r²SCAN0 predicts that cubic Sc2O3 (space group Ia-3) has a bulk modulus of 192 GPa. As measured, Sc2O3 (Ia-3) has a bulk modulus of 189 GPa (powder, equation of state). HSE06 with spin–orbit coupling gives conduction-band electrons in MgCdSe2 (space group R3m) a Seebeck coefficient at 900 K (doping 1e+18 per cm³) of -406 μV/K, a Seebeck coefficient at 900 K (doping 1e+19 per cm³) of -216 μV/K and a Seebeck coefficient at 900 K (doping 1e+20 per cm³) of -75 μV/K. PBEsol+DMFT gives Ba2CoPtN (space group P4/mmm) (pressure: 6 GPa) a largest lasting moment of a d shell in the paramagnet of 1.451 μB and a largest instantaneous moment of a d shell of 1.869 μB. r²SCAN+rVV10 gives the (100) surface plane of NaCl-type HgO a work function of 5.21 eV. r2SCAN gives Hf2ZrNi4As4 (space group Pm) an elastic constant (C44) of 79.7 GPa, an elastic constant (C55) of 59.3 GPa, an elastic constant (C66) of 78.7 GPa, an elastic constant (C15) of -5.3 GPa, an elastic constant (C25) of -2.8 GPa and an elastic constant (C35) of -11.1 GPa. HSE06 predicts that Cu2CoGaO4 (space group P-3m1) has a calculated least direct gap of 3.13 eV and a calculated band gap with spin-orbit coupling of 2.54 eV. r2SCAN predicts that SrZr2F10 (space group C2/c) has an electron effective mass of 4.20 electron masses. r2SCAN predicts that Ta4Nb3 (space group R-3m) has a states at Fermi level with spin-orbit coupling of 1.26 per eV per atom and a cohesive energy with spin-orbit coupling of 7.01 eV/atom. r²SCAN+U+rVV10 gives RbBaFe2Br8 (space group P-1) a nearest neighbours (Fe–Br) of 2.37 Å, a nearest neighbours (Ba–Br) of 3.26 Å and a nearest neighbours (Rb–Br) of 3.64 Å. r2SCAN gives the (10-10) surface plane of LaScPt2Si2 (space group P-3m1) (outermost layer LaSc, subsurface PtSi and, on the other side, outermost layer PtSi, subsurface PtSi) a mean surface energy of 1.82 J/m² and a mean tensile surface stress averaged over directions of 0.4 N/m. r²SCAN+U gives Zn2Mo3O8 (space group P63mc) (for T = 600 K) a median free path (heat carriers) of 30 nm, a median speed (heat carriers) of 3.6 km/s and a median lifetime (heat carriers) of 6.5 ps. r²SCAN+rVV10 predicts that the 2D heterostructure MoSeS/WS2 has a binding energy of 17.7 meV/Å², a spacing of 3.41 Å and an interface dipole of 0.0282 eV. r²SCAN with HSE06 band edges predicts that Si on V's site in Sr2BiV3O11 (space group P-1) (site 2i at 0.37 0.58 0.24) (remark: further charges may be stable) has a transition level above valence band (0/-1) of 1.26 eV and a transition level below conduction band (0/-1) of 2.79 eV. r2SCAN predicts that rhombohedral LaWN3 has a mean on site force constant (La) of 142 N/m, a mean on site force constant (W) of 501 N/m and a mean on site force constant (N) of 239 N/m. r2SCAN gives Sc2Al (space group I4/mmm) a formation energy of -0.31 eV per atom. r²SCAN+rVV10 predicts that MgHgCd2S4 (space group I-42m) has a density of 4.90 g/cm³, an energy above competing phases of 29 meV/atom and a cohesive energy of 3.04 eV/atom. r2SCAN predicts that La3Cu2Zn2Si4 (space group Immm) has a quadrupole coupling size (Zn) of 12.0 MHz and a highest NQR line (Zn) of 3.48 MHz. r2SCAN gives MgCd3O4 (space group P-43m) an electron effective mass of 0.19 electron masses. r2SCAN predicts that Zn2InSn2 (space group P4/mbm) has a volume of 22.1 Å³ per atom. r²SCAN+rVV10 gives RbI2Br4 (space group Fddd) a daylight through a 10 nm film of 85 %, a width of hyperbolic range of 1.58 eV and a mean interband ε2 from 800 to 2500 nm of 0.62. PBEsol predicts that Cu2AlGaSTe3 (space group P1) (remark: doubtful) has a mean electronic relative permittivity of 11.40 and a long-wavelength refractive index (mean over directions) of 3.376. r²SCAN with HSE06 band edges predicts that potassium replacing barium in hexagonal perovskite Ba5Ta4O15 (Wyckoff position 1a (0, 0, 0)) (remark: further charges may be stable) has a unpaired electrons (charge 0) of 1 and a unpaired electrons (charge -1) of 0.00. r²SCAN+U predicts that Ca2NbMoO6 (space group P21/c) (at 300 K) has a lattice thermal conductivity (a) of 6.0 W/(m K), a lattice thermal conductivity (b) of 5.7 W/(m K) and a lattice thermal conductivity (c) of 6.1 W/(m K). r2SCAN predicts that Tm2Cu2O5 (space group Pna21) has a rms displacement along one axis at 0 K (Tm) of 0.030 Å, a rms displacement along one axis at 0 K (Cu) of 0.041 Å and a rms displacement along one axis at 0 K (O) of 0.054 Å.